Calculated properties

Formula	Symmetry	Case	Functional	Calculated band gap [eV]	experimental value
RuOsAs4	P2/m, #10	-	HSE06	1.09	-
fcc Ca	Fm-3m, #225	under biaxial strain of -1.5% in the (001) plane	r2SCAN	0.00	unstrained Ca (Fm-3m): band gap 0 eV (a metal, no gap)
YScCCl2	R3m, #160	-	HSE06	1.68	-
Ni3Sc2S2	R-3m, #166	-	r2SCAN	0.00	-